| Formula | Space group | Case | Method | Remark | Result | measured |
|---|---|---|---|---|---|---|
| LiHf2N3 | #63 | - | DFT-PBE | - | ΔE_f -1.47 eV atom⁻¹ | - |
| KSc2F7 | #139 | - | DFT-r2SCAN | - | D_calc 3.37 g/cm3; cohesive energy (E_coh) 5.49 eV atom⁻¹ | - |
| ZrCO4 | #141 | - | HSE06@PBE | - | calculated VBM–CBM gap 6.42 eV | - |
| rock-salt silver chloride | #225 | gap: HSE06, wavelength: 589, thickness: 500 | an independent-particle absorption spectrum (r2SCAN+rVV10, shifted to HSE06's gap) | - | calculated blueshift of the optical absorption onset from the electronic band gap 2.21 eV; polarization-dependent absorption edge shift 0.00 eV; linear absorption coefficient at a wavelength of 589 nm 0.00 per μm; theoretical maximum solar cell efficiency for a film 500 nm thick 0.0 % | - |
| orthorhombic zinc silicon nitride | #33 | +2% equibiaxial strain in (010), other strain components zero | DFT-PBE | - | mean NN distance 1.846 Å; min. N–1NN distance 1.763 Å; maximum first-shell bond length around nitrogen 1.784 Å | - |
| ZnO | F-43m | at 2 GPa | DFT-PBE | - | calculated minimum direct band gap 0.707 eV | ZnO (zinc blende, F-43m) at ambient pressure: band gap = 3.27 eV |
| ordered Ga0.5Al0.5N | #156 | under biaxial strain of +2% in the (11-20) plane | DFT-PBEsol | - | mean atomic volume 11.3 Å^3/atom | - |
| L12 ScPt3 | #221 | - | DFT-PBEsol | - | mean atomic volume 15.4 Å^3/atom | volume = 15.45 Å³/atom (diffraction) |
| LaUS3 | #62 | - | DFT-r2SCAN | - | ΔE_f -2.23 eV atom⁻¹ | - |
| CsScSnO4 | #12 | - | DFT-r2SCAN | - | D_calc 4.81 g/cm3; ΔE vs. competing phases 15 meV per atom; cohesive energy (E_coh) 5.28 eV atom⁻¹ | - |
| 1T-platinum diselenide | #164 | nanosheet, 3 layers thick | SevenNet-0 (machine-learned potential) | doubtful: it includes the strain energy of another functional's geometry | cleaving energy -0.20 J/m^2 | - |
| CsCuZn2Se3 | #40 | - | DFT-HSE06 | - | calculated smallest direct gap 1.23 eV; D_calc 5.30 g/cm3; ΔE vs. competing phases 46 meV per atom | - |
| wurtzite cadmium selenide | #186 | pressurized to 1.5 GPa | DFT-PBEsol | - | lowest Γ-point phonon frequency excluding acoustic modes (imaginary reported as negative) 25.65 cm^-1; average κ_L at room temperature 5.965 W/m-K; κ_lat ⊥ c at room temperature 5.608 W/m-K; phonon thermal conductivity along the c-axis at room temperature 6.681 W/m-K; lattice thermal conductivity (κ_xx + κ_yy + κ_zz)/3 at room temperature with one isotope per element 6.120 W/m-K | CdSe (hexagonal, P63mc): thermal conductivity = 6.9 W/(m K) (single crystal, along c, undoped); CdSe (hexagonal, point group 6mm, P63mc) at ambient pressure: thermal conductivity = 6.2 W/(m K) (single crystal, in the basal plane, 293 K); CdSe (wurtzite, P63mc) at ambient pressure: thermal conductivity = 0.09 W/(cm K) (300 K) |
| CaMgBiI | #164 | - | r2SCAN+rVV10 | - | ΔE_f -1.12 eV atom⁻¹ | - |
| Rb2ZnI4 | P21/m | - | r2SCAN+rVV10 | - | mean atomic volume 42.1 Å^3/atom | - |
| Cu3MoO6 | #1 | - | a learned potential, which relaxed it where DFT didn't | - | MLIP-optimized volume 12.57 Å^3/atom; MLIP formation energy of the MLIP-relaxed structure -1.113 eV atom⁻¹; energy above the hull after geometry optimization with a machine-learning force field alone 151 meV per atom | - |
| CsCl-type cesium iodide | #221 | - | DFT-PBEsol | - | lattice parameter a 4.504 Å; D_calc 4.723 g/cm3; mean NN distance 3.900 Å; mean I–neighbor distance (8 nearest neighbors) 3.900 Å | a = 4.57 Å (CsCl type, 298 K), density = 4.51 g/cm³ (CsCl type) |
| Na2Ca3Si6O16 | P-1 | - | DFT-r2SCAN | - | calculated smallest direct gap 5.16 eV | - |
| CsZnSb | #194 | - | r2SCAN+rVV10 | - | mean atomic volume 35.6 Å^3/atom | - |
| LaRu2Si2 | I4/mmm | - | DFT-PBEsol | - | ΔE_f -0.89 eV atom⁻¹ | - |
| NaSrBi | P-62m | - | DFT-PBE | - | mean atomic volume 34.2 Å^3/atom | - |
| FeTiOsO6 | #149 | - | r2SCAN with spin-orbit coupling, self-consistent | - | MAE per unit volume K in r2SCAN with self-consistent spin-orbit coupling 16.86 MJ/m³; self-consistent r2SCAN magnetic anisotropy energy per magnetic atom 4.970 meV | - |
| boron nitride | #216 | - | DFT-PBEsol | - | total (electronic + ionic) dielectric constant 6.8 | static permittivity = 7.1 (zincblende) |
| Na2Ti3O7 | P21/m | - | DFT-r2SCAN | - | D_calc 3.46 g/cm3; ΔE vs. competing phases 8 meV per atom; cohesive energy (E_coh) 6.03 eV atom⁻¹ | density = 3.507 g/cm³ |
| SrMnCl4 | I41/a | compare: mixture | RPBE against the same mixture | - | energy above the competing-phase mixture (RPBE) 4 meV per atom | - |
| cubic strontium fluoride | - | pressurized to 6 GPa | DFT-PBEsol | - | Voigt–Reuss–Hill shear modulus 37.61 GPa; Young's modulus E in the Hill approximation 100.3 GPa; elastic constant C11 154.1 GPa; elastic constant C12 73.05 GPa; elastic constant C44 35.78 GPa | SrF2 (CaF2 type, Fm-3m) at ambient pressure: C44 = 31.3 GPa (single crystal, 298 K); SrF2 (Fm-3m) at ambient pressure: Young's modulus = 90 GPa, C11 = 124 GPa (single crystal); SrF2 (fluorite, Fm-3m) at ambient pressure: shear modulus = 34.91 GPa (295 K, Hill average of single-crystal constants, ultrasonic pulse), C12 = 43.05 GPa (single crystal, 300 K, ultrasonic) |
| Li5InO4 | #121 | - | DFT-HSE06 | - | calculated VBM–CBM gap 4.58 eV | - |
| ordered Mg0.5Zn0.5O | #187 | -2% axial strain in the [1-100] direction | DFT-PBEsol | - | calculated minimum direct band gap 1.904 eV | Mg0.5Zn0.5O (alloy, P63mc): band gap = 4.5 eV (film) |
| AgSrLuTe3 | Cmcm | - | r2SCAN+rVV10 | - | D_calc 6.99 g/cm3; cohesive energy (E_coh) 4.22 eV atom⁻¹ | - |
| CuMn2InTe4 | I-42m | - | DFT-r2SCAN | - | D_calc 5.39 g/cm3; cohesive energy (E_coh) 3.20 eV atom⁻¹ | - |
| AuAlS3 | #51 | - | DFT-r2SCAN | - | electron effective mass m* 0.31 m_0 | - |
| BaBe2Cl6 | C2 | - | r2SCAN+rVV10 | - | D_calc 3.01 g/cm3; cohesive energy (E_coh) 4.11 eV atom⁻¹ | - |